Simulation summary

## trigonal SrAs<sub>2</sub>O<sub>6</sub> (P-31m)
DFT-PBEsol results
C<sub>33</sub>: 149.8 GPa
C<sub>44</sub>: 47.91 GPa
Poisson's ratio (Voigt–Reuss–Hill average): 0.281
longitudinal acoustic velocity (polycrystalline average): 6.438 km/s
transverse wave speed c<sub>T</sub> in a polycrystalline solid: 3.555 km/s
Debye temperature (elastic): 507.2 K

## NiAl (R-3m)
DFT-PBEsol results
C<sub>33</sub>: 296.2 GPa
C<sub>44</sub>: 63.44 GPa
Poisson's ratio (Voigt–Reuss–Hill average): 0.324
longitudinal acoustic velocity (polycrystalline average): 6.119 km/s
transverse wave speed c<sub>T</sub> in a polycrystalline solid: 3.124 km/s
Debye temperature (elastic): 447.6 K
measured: NiAl (Pm-3m): Poisson's ratio 0.31 (single crystal, aggregate average of measured single-crystal constants)